| Formula | Space group | System | Method | Remark | Result | measured |
|---|---|---|---|---|---|---|
| Ru2NiLa2 | Immm | - | r²SCAN | - | calculated band gap 0.00 eV | - |
| Ga4CoSc | Cmcm | - | r²SCAN | - | absorptive part ε2 of the interband dielectric function averaged from 800 to 2500 nm 40 | - |
| Al2GaN3 | P63mc | at 8 GPa | r²SCAN | - | relative change in volume ΔV/V0 -3.524 % | - |
| alpha-quartz SiO2 | - | defect pair of an interstitial F atom and an interstitial F atom | HSE06 | the host may rearrange around F_i–F_i(0) | metastable (0/-1) CTL above the VBM 3.66 eV; metastable (0/-1) CTL below the CBM 4.12 eV | - |
| GeRe2O6 | P-31m | - | r2SCANh | - | calculated minimum vertical gap between the valence and conduction bands 1.13 eV; calculated electronic band gap Eg with SOC included 0.82 eV; mass density 10.27 g/cm3; energy relative to competing phases 55 meV per atom | - |
| HgCa2O3 | R-3m | on the lattice of Cd2HgO3 | SevenNet-0 (machine-learned potential) | - | lowest q = 0 optical phonon frequency ν_opt (minus sign if imaginary) 81.86 1/cm | - |
| Cu4GaAl3(SO4)8 | C2/m | (100) surface | r²SCAN | - | γ_surf 0.39 J/m² | - |
| ZnBeSi2As4 | I-4 | mobile holes (h⁺) | r2SCAN+SOC | - | S at carrier concentration 1e+18 cm⁻³ and T = 300 K 464 μV K⁻¹; S at carrier concentration 1e+19 cm⁻³ and T = 300 K 272 μV K⁻¹; S at carrier concentration 1e+20 cm⁻³ and T = 300 K 119 μV K⁻¹; S at carrier concentration 1e+21 cm⁻³ and T = 300 K 43 μV K⁻¹ | - |
| Sn5Ti3S12 | Pm | - | r2SCAN+rVV10 | - | hull distance 7 meV per atom; energy of cohesion 4.41 eV per atom; mass density 4.22 g/cm3; ΔHf (incl. SOC) -0.957 eV per atom | - |
| Ga2Mn2Y2Ge | C2/m | - | PBEsol | - | calculated band gap 0.00 eV | - |
| monoclinic HfO2 | P21/c | defect pair of an Y atom occupying a Hf lattice site and a Ti atom occupying a Hf lattice site | HSE06 | the host may rearrange around Ti_Hf–Y_Hf(+1) | pairing energy for Ti_Hf^{•} + Y_Hf^{×} → (Ti_Hf–Y_Hf)^{•} (isolated defects minus complex) 0.33 eV | - |
| B19 PtMo | - | - | MACE-MPA-0 (a learned potential that was trained on PBE), at its own relaxed structure and not DFT's | - | formation energy per atom -0.33 eV per atom | - |
| Sr2AuGe3 | Fmmm | - | r²SCAN | - | formation energy per atom -0.72 eV per atom | - |
| MnAlO5P | P21/c | at 600 K | r2SCAN+U | - | lattice thermal conductivity along the a axis 2.3 W/m-K; κL along b 2.7 W/m-K; lattice thermal conductivity along the c axis 3.0 W/m-K | - |
| InTi5 | P-62m | - | r²SCAN | - | magnetic moment per atom 0.01 Bohr magnetons per atom | - |
| BiAgCs2Br6 double perovskite | - | - | HSE06+D3 | - | isotropic modulus of rigidity 10.3 GPa; aggregate Young's modulus 27.3 GPa; polycrystalline Poisson's ratio ν 0.328; elastic modulus C11 46.8 GPa; elastic modulus C12 16.2 GPa; elastic modulus C13 16.2 GPa | Young's modulus 22.6 GPa, C11 40.2 GPa (single crystal, 293 K, Brillouin light scattering), C12 19.4 GPa (single crystal, 293 K, Brillouin light scattering) |
| YTmK2O4 | P2/m | - | r²SCAN | - | atomic volume 15.7 Å3/atom | - |
| MgMnPd6 | I4mm | (101) surface, ending in Mg over Pd and Mn and, on the other side, ending in Pd over Pd, Pd, Pd, Pd and Mn | r²SCAN | - | average surface energy 1.74 J/m²; directionally averaged mean tensile surface stress f 1.5 N/m | - |
| Hf0.875V0.125O2 | P21/c | random alloy | r²SCAN | - | atomic volume 11.3 Å3/atom | - |
| Ag2Au3Sn2 | C2/m | - | r²SCAN | - | average Ag Bader charge 0.10 e; average Au Bader charge -0.46 e; average Sn Bader charge 0.59 e | - |
| Tl2NiC4N4 | P21/c | - | r²SCAN | - | atomic volume 18.2 Å3/atom | volume 18.55 Å³/atom (293 K, diffraction) |
| Pd9Mn2Sb | P4/mmm | - | r²SCAN | - | calculated band gap 0.00 eV | - |
| C18H13N3O3 | P-1 | - | r2SCAN+rVV10 shifted to the HSE06 gap | - | static refractive index n(0) 2.13; high-frequency relative permittivity 4.55; Δn(λ → ∞) 1.120; double refraction for 589 nm light 4.095; energy at which direct absorption first reaches 1 per micrometre 1.94 eV | - |
| MnCd2TlBr8 | P-1 | - | r2SCAN+U+rVV10 | - | m(Mn) 4.09 μB | - |